{"formula": "W8LaC9", "sg": "Cc", "case": "middle dopant–dopant configuration", "xc": "PET-MAD-S 1.6 (machine-learned potential)", "pair association energy (negative favors association) [eV]": 0.302}
{"formula": "AlPt5Sc", "sg": "P4/mmm", "xc": "DFT (r2SCAN)", "reflectance at 450 nm [%]": 65, "reflectance at 550 nm [%]": 56, "reflectance at 633 nm [%]": 56, "reflectance at 650 nm [%]": 57}
{"formula": "amorphous ZrO2", "case": "interstitial Ti, mean over sites", "xc": "hybrid DFT (HSE06)", "remark": "this method failed its lab check; a learned potential made the glass; the carrier often lies away from the defect", "trap level Et − Ev (2+/0) [eV]": 4.42, "trap depth Ec − Et (2+/0) [eV]": 0.79}
{"formula": "H3PO4 (orthophosphoric acid)", "sg": "P2_1/c", "xc": "DFT (r2SCAN)", "formation energy [eV per atom]": -1.59, "observed": "formation enthalpy -1279 kJ/mol (298.15 K)"}
{"formula": "Ga2Rh3Hf", "sg": "P-3m1", "xc": "DFT (r2SCAN)", "mean imaginary part of the interband dielectric function from 800 to 2500 nm": 20}
{"formula": "Cs2Al2As2O7", "sg": "Imm2", "xc": "DFT (r2SCAN)", "mean atoms-in-molecules (AIM) charge on Cs [e]": 0.88, "mean atoms-in-molecules (AIM) charge on Al [e]": 2.57, "mean atoms-in-molecules (AIM) charge on As [e]": 1.75, "mean atoms-in-molecules (AIM) charge on O [e]": -1.48}
{"formula": "HgCrTeO6", "sg": "C2/c", "xc": "DFT (r2SCAN)", "conduction-band density-of-states effective mass [mₑ]": 12, "Nc at 300 K [cm⁻³]": 9.9e+20, "energy separation to the next conduction band of the same spin [eV]": 0.00, "hole mass [mₑ]": 14, "valence band DOS mass [mₑ]": 9.1, "NV (300 K) [cm⁻³]": 6.9e+20}
{"formula": "PuIn2RbBr6", "sg": "R3", "xc": "r²SCAN+U", "number of 5f electrons per plutonium atom in filled states": 5.2, "mean energy of the filled plutonium 5f states measured from the valence band edge [eV]": -0.91, "number of 4p electrons per bromine atom in filled states": 5.4, "mean energy of the filled bromine 4p states measured from the valence band edge [eV]": -2.32}
{"formula": "TiSe2–ML WS2 interface", "xc": "r²SCAN+rVV10 with HSE06 band edges", "remark": "this method failed a lab check: a barrier's change between two contacts, against spectra", "φBn [eV]": 1.59, "φBp [eV]": 0.479}
{"formula": "TaNbSn", "sg": "I4mm", "xc": "DFT (r2SCAN)", "mean imaginary part of the interband dielectric function from 800 to 2500 nm": 29}
{"formula": "Be2Rb2Si2O7", "sg": "Pnn2", "xc": "DFT (r2SCAN)", "remark": "signs depend on the cell's orientation", "r13 (ionic) [pm/V]": 0.88, "r33 (ionic) [pm/V]": -0.41, "r51 (ionic) [pm/V]": 0.36, "r23 (ionic) [pm/V]": -0.17, "r42 (ionic) [pm/V]": -0.14}
{"formula": "MnSnGe2Br8", "sg": "P-1", "xc": "r²SCAN+U+rVV10 shifted to the HSE06 gap", "direct absorption edge (α = 1 μm⁻¹) [eV]": 3.04, "theoretical absorption onset relative to the band gap [eV]": 0.31, "direct absorption edge (α = 10 μm⁻¹) [eV]": 3.33, "direct absorption coefficient at 589 nm [per μm]": 0.00, "ideal PCE at 0.5 μm absorber thickness (direct transitions only) [%]": 3.8}
{"formula": "Ni3Sn-type InTi3", "xc": "AM05", "D(E) averaged from about 0.2 eV below to about 0.2 eV above EF [states/eV per atom]": 0.995}
{"formula": "C7H5NO5Sr", "sg": "P-1", "xc": "r²SCAN+rVV10", "energy above the ground-state hull [meV per atom]": 161, "cohesive energy of the solid [eV per atom]": 5.44, "density [g cm⁻³]": 2.39}
{"formula": "Ru2GaGe", "sg": "P4/mmm", "xc": "DFT (r2SCAN)", "shear modulus G [GPa]": 79.6, "E [GPa]": 214, "Poisson's coefficient ν": 0.34, "density [g cm⁻³]": 10.6, "incompressibility K [GPa]": 227, "universal anisotropy": 0.73}
{"formula": "Ga2Ag2SeS3", "sg": "C2", "xc": "r²SCAN+rVV10", "shear modulus G [GPa]": 15, "E [GPa]": 43}
{"formula": "K2BrCl", "sg": "R-3m", "xc": "r²SCAN+rVV10", "m* of holes parallel to the (001) plane [mₑ]": 2.9, "hole effective mass along the c axis [mₑ]": 19}
{"formula": "GaCoNbLi", "sg": "F-43m", "xc": "DFT (r2SCAN)", "magnetic moment per atom [Bohr magnetons per atom]": 0.00}
{"formula": "Zn3AuCa", "sg": "I4mm", "case": "(100)-oriented surface, 6.1-Å-thick slab", "xc": "WC", "remark": "doubtful", "D(E) averaged from about 0.2 eV below to about 0.2 eV above EF [states/eV per atom]": 0.466}
{"formula": "Pu3PaCs3Se8", "sg": "R-3m", "xc": "r²SCAN+rVV10 shifted to the HSE06 gap", "refractive index at 589 nm (E ⊥ c)": 2.30, "n (E ∥ c, λ = 589 nm)": 2.18}
{"formula": "GaInAg2O4", "sg": "P-6m2", "xc": "PET-MAD-S 1.6 (machine-learned potential)", "wavenumber of the lowest-lying optical phonon at the Brillouin zone centre (negative if imaginary) [cm^-1]": 14.51, "average lattice thermal conductivity at 300 K [W m-1 K-1]": 10.77, "lattice thermal conductivity perpendicular to the c axis at 300 K [W m-1 K-1]": 9.623, "c-axis lattice thermal conductivity at 300 K [W m-1 K-1]": 13.06, "orientation-averaged phonon thermal conductivity at 300 K for isotopically pure material [W m-1 K-1]": 10.82}
{"formula": "CrFr2S2", "sg": "Ibam", "xc": "hybrid DFT (HSE06)", "theoretical lowest direct bandgap [eV]": 2.35, "theoretical Eg (with SOC) [eV]": 2.25}
{"formula": "GaSiCN", "sg": "P3m1", "xc": "DFT (r2SCAN)", "density [g cm⁻³]": 4.77, "ΔE vs. competing phases [meV per atom]": 96, "cohesive energy of the solid [eV per atom]": 5.47}
{"formula": "CdI2-type hafnium(IV) sulfide", "case": "substitutional Cl on the S site, at the allowed chemical potentials that minimize its formation energy", "xc": "r²SCAN+rVV10 with HSE06 band edges", "remark": "further charges may be stable", "defect formation energy ΔHD,q (q = +1, EF = EV) [eV]": -1.40, "defect formation energy ΔHD,q (q = 0, EF = EV) [eV]": 0.44}
{"formula": "BiIrMg4", "sg": "C2/c", "xc": "DFT (r2SCAN)", "reflectance at 450 nm [%]": 46, "reflectance at 550 nm [%]": 44, "reflectance at 633 nm [%]": 46, "reflectance at 650 nm [%]": 47}
{"formula": "NiAs-type magnesium telluride", "xc": "N12", "theoretical largest spacing between adjacent energy levels near the Fermi level [eV]": 0.789, "theoretical highest occupied to lowest unoccupied eigenvalue gap [eV]": 0.789, "observed": "MgTe (F-43m): band gap 3.67 eV (2 K)"}
{"formula": "SnZrO3", "sg": "Pbam", "case": "(001)-oriented surface, against: GaAs", "xc": "HSE06, as a correction to r²SCAN", "E_vac − E_VBM (HSE06) [eV]": 5.12, "surface HSE06 electron affinity [eV]": 1.92}
{"formula": "C16H8Br8GaS4Se8", "sg": "C2/c", "case": "uniaxial strain ∥ [001]: -0.5%", "xc": "HISS", "theoretical energy gap [eV]": 0.00}
{"formula": "Fe3TeO8", "sg": "P2", "case": "temp. 300 K", "xc": "r²SCAN+U", "κph [W m-1 K-1]": 11, "κL (isotopically pure) [W m-1 K-1]": 11, "lattice thermal conductivity κL for 100 nm grains [W m-1 K-1]": 6.9, "lattice thermal diffusivity [mm²/s]": 3.8, "isochoric heat capacity per unit volume [MJ/(m³ K)]": 2.97, "anharmonic phonon linewidth as a percentage of phonon frequency (weighted by heat capacity)": 1.3}
{"formula": "Lu3Si5 in contact with Si(001), with interfacial Ir", "xc": "DFT (r2SCAN)", "interfacial energy [J/m^2]": 0.41}
{"formula": "CsCl-type ZnAu", "xc": "DFT (r2SCAN)", "bulk modulus [GPa]": 137, "observed": "bulk modulus 138.4 GPa (single crystal, from measured elastic constants)"}
{"formula": "CaCuW2O8", "sg": "P-1", "xc": "DFT (r2SCAN)", "C11 [GPa]": 207, "C12 [GPa]": 91.0, "C13 [GPa]": 53.3, "C22 [GPa]": 188, "C23 [GPa]": 65.0, "C33 [GPa]": 75.7}